HSE gives BiGa$_2$LaO$_6$ (Imm2, #44) (same cell size and shape as LaBiAl$_2$O$_6$) a calculated E$_g$^dir of 4.419 eV. r²SCAN predicts that Mg3In8 (C2/m) has a ⟨q$_{Bader}$⟩(Mg) of 1.41 e and a ⟨q$_{Bader}$⟩(In) of -0.53 e. CHGNet 0.3.0+D3(BJ) (machine-learned potential) predicts that boron nitride (F-43m, #216) (remark: without LO-TO splitting) has a top zone-centre optical mode of 783 1/cm. In the lab, it shows a highest zone-centre phonon of 1054 cm⁻¹. PET-OMAD-S (machine-learned potential) gives Ti5In11 (P4mm) (remark: without LO-TO splitting) a top zone-centre optical mode of 245 1/cm.